Calculated properties

| Formula | Space group | Theory | Result | experiment |
|---|---|---|---|---|
| GaInN3Sc | P3m1 | GGA-PBE | energy of formation -0.5 eV/atom | - |
| BeHf2Si | Amm2 | GGA-PBEsol | volume 16 Å³/atom | - |
| MgPPd | P-62m | r²SCAN, from the optical spectrum | plasma energy of the free electrons 3.79 eV | - |
| MnO(OH) | Pnma | r²SCAN+rVV10 | bulk modulus 104 GPa | bulk modulus = 84 GPa (powder, energy-dispersive XRD in a multi-anvil press) |